Computed values

beta′-MoO3 [P21/c], at 4.5 GPa by HSE -> calculated direct band gap 3.161 eV; vs expt.: MoO3 (orthorhombic alpha-MoO3, Pnma): smallest direct gap = 3.2 eV (nanostructure, diffuse reflectance spectroscopy)